Calculated properties

Formula & Space group & System & Theory & Remark & Result & expt. \\
\hline
H$_{3}$PO$_{4}$ & P2$_{1}$/c & - & HSE06 & - & volume 10.9 Å³ per atom & volume = 10.14 Å³/atom (diffraction) \\
Au$_{6}$Zn$_{6}$Ga & P6/mmm & - & r2SCAN & - & electrons per atom (filled shells, Ga 4p) 2.3; band centre from the Fermi level (filled shells, Ga 4p) -3.81 eV & - \\
ordered Hg$_{0.6}$Zn$_{0.4}$S & R3m & ε$_{biax}$ = -1% in the (11-20) plane & optPBE-vdW & - & volume 24.2 Å³ per atom & - \\
hexagonal Ho(0001)/trigonal ZrSe$_{2}$(0001) interface & - & - & r2SCAN+rVV10 & this method failed a lab check: work of separation & work of separation 2.12 J/m² & - \\
La6ZnSn2 & P-62m & - & r2SCAN & - & states at the Fermi level per eV per atom of its element (La 5d) 0.81; states at the Fermi level per eV per atom of its element (La 4f) 0.088; states at the Fermi level per eV per atom of its element (Zn 3d) 0.017; states at the Fermi level per eV per atom of its element (Sn 5s) 0.013; states at the Fermi level per eV per atom of its element (Sn 5p) 0.17 & - \\
Pb$_{5}$CdSn$_{2}$S$_{8}$ & Cm & - & PET-OMat-S (machine-learned potential) & without LO-TO splitting & highest zone-center phonon 236 cm⁻¹ & - \\
KNa$_{2}$CuF$_{6}$ & P2$_{1}$/c & - & r2SCAN & - & field gradient Vzz (K) -4.13 ×10²¹ V/m²; field gradient's asymmetry (K) 0.38; quadrupole coupling size (K) 6.02 MHz; highest NQR line (K) 3.08 MHz; field gradient Vzz (Na) -0.80 ×10²¹ V/m²; field gradient's asymmetry (Na) 0.47 & - \\
La2PtCuZn4 & Amm2 & - & r2SCAN & - & permittivity at 633 nm (ε1) -2.0; permittivity at 633 nm (ε2) 25 & - \\
cubic SrHfO$_{3}$ & Pm-3m & - & r2SCAN & - & density 7.47 g/cm³; cohesive energy 6.95 eV/atom & SrHfO3 (orthorhombic perovskite, Pnma): density = 7.6 g/cm³ \\
Ba$_{3}$WInP$_{4}$ & P-1 & - & r2SCAN & - & formation energy -0.97 eV per atom & - \\
BaHfWN4 & P21/m & - & HSE06 & - & calculated band gap 3.04 eV & - \\
Mg5NbRh6 & Cmmm & (100) surface & r2SCAN & - & surface energy 1.81 J/m² & - \\
Fe3Ni & P4/mmm & - & r2SCAN + SOC & - & orbital moments (spins along c, Ni) 0.065 μB; orbital moments (spins along a, Ni) 0.060 μB & - \\
YPd9Bi2 & P4/mmm & - & r2SCAN & - & mean Bader basin volume (Y) 13.2 Å³; mean Bader basin volume (Pd) 17.3 Å³; mean Bader basin volume (Bi) 18.8 Å³ & - \\
KCoTc$_{2}$O$_{8}$ & P-3 & - & r2SCAN+U & - & states at the Fermi level 0.41 per eV per atom & - \\
Cs$_{2}$LaTa$_{6}$O$_{3}$Br$_{15}$ & P-31c & - & r2SCAN+rVV10 & - & field gradient Vzz (O) 1.77 ×10²¹ V/m²; field gradient's asymmetry (O) 0.92; quadrupole coupling size (O) 1.10 MHz; highest NQR line (O) 0.294 MHz & - \\